First-principles data

MgZnF4 in Pnc2
functional: r2SCAN meta-GGA
switching barrier upper bound: 84.9 meV/atom
polar well depth upper bound: 84.9 meV/atom
ideal switching field upper bound: 1176 MV/cm
non-polar reference's energy above the crystal: 84.9 meV/atom

La2Mo3O12 in C2/c
functional: r2SCAN meta-GGA
r2SCAN gap without the coupling: 4.03 eV
observed: band gap 3.6 eV (crystalline La2Mo3O12 with isolated MoO4 tetrahedra, powder, diffuse reflectance)